When tetragonal PdNiCuSn intermetallic in I$\bar{4}$m2 is calculated with GGA-PBEsol (remark: without LO-TO splitting), the highest zone-center phonon frequency is 219 cm⁻¹.

We ran GGA-PBEsol on Heusler MnCo$_2$Si (+0.5% biaxial strain in the (001) plane) and found that its volume is 10.8 Å³ per atom. Measurements on unstrained MnCo2Si (Fm-3m) find a volume of 11.09 Å³/atom (diffraction).

We ran r2SCAN50 on Cs2MgPbCl6 in Fm-3m and found that its volume is 30.2 Å³ per atom.

When NaRhSe2 in P-3m1 is calculated with HSEsol, the theoretical smallest direct gap is 1.763 eV.

When GaAlAs2 in R-3m is calculated with SOGGA, the density of states within about 0.2 eV of the Fermi level is 0.479 states/eV per atom, the mean Fermi velocity is 7.609 10⁵ m/s, the Drude plasma energy (mean over directions) is 7.104 eV, the Drude plasma energy (in the basal plane) is 6.876 eV, the Drude plasma energy (along c) is 7.538 eV and the resistivity times mean free path, ρλ (mean over directions) is 9.008 10⁻¹⁶ Ω m².

We ran r2SCAN+rVV10 on rhombohedral Ca$_3$WO$_6$ (calcium tungsten oxide) in R$\bar{3}$ and found that its density is 4.84 g/cm³, its energy above competing phases is -48 meV/atom and its cohesive energy is 6.32 eV/atom.

We ran DFT-LDA on cubic cesium silver indium chloride and found that its lattice constant a is 10.193 Å. When Cs2AgInCl6 (Fm-3m) is measured, a = 10.47 Å (cubic double perovskite (elpasolite), 300 K, powder XRD).

When monoclinic InHgBi$_2$As$_2$ (indium mercury bismuth arsenide) in Pm is calculated with GGA-PBEsol, the lowest optical phonon at the zone centre (negative if imaginary) is 34.49 cm⁻¹.

We ran r²SCAN on Ru7IrO16 in Immm and found that its mean linear thermal expansion (1000 K) is 6.2 ppm/K and its mean linear thermal expansion (1300 K) is 6.3 ppm/K.

We ran r2SCAN+rVV10 on Ce6CoBr10 in P-1 and found that its formation energy is -1.75 eV per atom.

When LaGaO$_3$/Ba$_{0.5}$Sr$_{0.5}$TiO$_3$, coherently strained to (001)-oriented Ba$_{0.5}$Sr$_{0.5}$TiO$_3$ is calculated with a dielectric-dependent hybrid with spin–orbit coupling (remark: this method failed a lab check: barrier for electrons), the electron barrier from the first layer into the second is -1.98 eV.

When alpha-Zr$_2$N$_2$S is calculated with r2SCAN with spin–orbit coupling (remark: The undoped crystal's own electrons and holes change the coefficient by 10 μV/K or more up to 10¹⁸ per cm³ at 900 K, and the second set's often at heavier doping and lower temperature too. Those values hang on the gap, and on giving electrons and holes the same relaxation time. r2SCAN usually makes a gap too narrow. HSE06 gives these bands a gap of 1.42 eV), the undoped conductivity over relaxation time (a, 600 K) is 0.00076 ×10¹⁸ per Ω m s, the undoped conductivity over relaxation time (a, 900 K) is 0.025 ×10¹⁸ per Ω m s, the undoped conductivity over relaxation time (c, 600 K) is 0.00060 ×10¹⁸ per Ω m s and the undoped conductivity over relaxation time (c, 900 K) is 0.019 ×10¹⁸ per Ω m s.